Computed values

ZnSn₀.₈₇₅Ge₀.₁₂₅As₂ (I-42d, #122), random mixed crystal by r2SCAN+rVV10 → atomic volume 25 Å³ per atom
Ca2Ni2Cu (Immm) by r²SCAN → atomic volume 18 Å³ per atom
lithium niobium oxide Li₂₃Nb₈O₃₂ (Cm, #8) by r²SCAN → atomic volume 9 Å³ per atom
Cd4S2SeTe (R3m), +1.5% uniaxial strain along [1-100] by PET-OMAD-S (machine-learned potential) → atomic volume 28 Å³ per atom
BaZrO3 (I4/mcm) by HSE → atomic volume 15 Å³ per atom; vs experiment: BaZrO3 (Pm-3m): volume = 14.73 Å³/atom (diffraction)
ScAuPb₅ intermetallic (P4/mmm, #123) by HSE → atomic volume 28 Å³ per atom
Mg₂Fe₃In intermetallic (R-3m, #166) by LDA → atomic volume 15 Å³ per atom
In3GaTe4 (I-42m) by r2SCAN+rVV10 → atomic volume 31 Å³ per atom
VMo₄Sn intermetallic (Cmmm, #65), at p = 6 GPa by PET-OMat-S (machine-learned potential) → atomic volume 16 Å³ per atom
strontium praseodymium rhodium oxide Sr₃PrRhO₆ (R-3c, #167) by r²SCAN → atomic volume 15 Å³ per atom
AlGa₃Te₃S (Cm, #8) by r2SCAN+D3(BJ) → atomic volume 28 Å³ per atom
U2IrC2 (I4/mmm) by r²SCAN → atomic volume 15 Å³ per atom; vs experiment: volume = 15.12 Å³/atom (diffraction)
francium copper scandium fluoride FrCuScF₆ (Imma, #74) by r²SCAN → atomic volume 17 Å³ per atom
zinc molybdenum oxide Zn₃MoO₄ (P4₂/mmc, #131) by r2SCAN+U → atomic volume 12 Å³ per atom
B₃N₂P (I-4m2, #119), +1.5% uniaxial deformation along [100] by GGA-PBEsol → atomic volume 8 Å³ per atom
Ba5AlIr2O11 (Pnma) by r²SCAN → atomic volume 16 Å³ per atom; vs experiment: volume = 15.93 Å³/atom (diffraction)
NbRu₅ intermetallic (Cmmm, #65) by HSE → atomic volume 14 Å³ per atom
BaZr(BO₃)₂ (R-3c, #167) by HSE → atomic volume 13 Å³ per atom; vs experiment: BaZr(BO3)2 (R3c): volume = 13.07 Å³/atom (diffraction)
BiSb₃In₄O₁₂ (Pm, #6) by HSE12 → atomic volume 13 Å³ per atom
SrB₂C₂ (I4/mcm, #140) by r²SCAN → atomic volume 12 Å³ per atom
La₆Ag₅Ga intermetallic (Immm, #71) by r²SCAN → atomic volume 28 Å³ per atom
U₂Co₃Al intermetallic (P6₃/mmc, #194) by r²SCAN → atomic volume 15 Å³ per atom
Sc₅Ir₄Pd intermetallic (P4/mmm, #123) by GGA-PBEsol → atomic volume 16 Å³ per atom
cerium bismuth telluride CeBiTe (P4/nmm, #129), -4.5% isotropic strain within the (100) plane by GGA-PBEsol → atomic volume 28 Å³ per atom